Simulation summary

Crystal  Symmetry  Theory  Computed min. direct gap [eV]  Computed electronic band gap Eg with SOC included [eV]  expt.
SiO2  I4/mmm  HSE06  7.26  7.26  SiO2 (P42/mnm): optical gap = 8.75 eV (single crystal, 290 K, optical absorption threshold); SiO2 (α-quartz, P3121): band gap = 8.9 eV